Calculated properties

- Cs2PuI4Br2 (C2/m): r2SCAN+U net magnetic moment 0.0 μB/atom
- Mn2Al3Si2 (Cm): DFT-r2SCAN net magnetic moment 0.0 μB/atom
- MnGaGe (P4/nmm): HSE12s net magnetic moment 1.4 μB/atom; vs experiment: net moment 0.553 μB/atom (at 4.2 K, from the saturation magnetisation)
- L12 CrNi3: DFT-r2SCAN net magnetic moment 0.5 μB/atom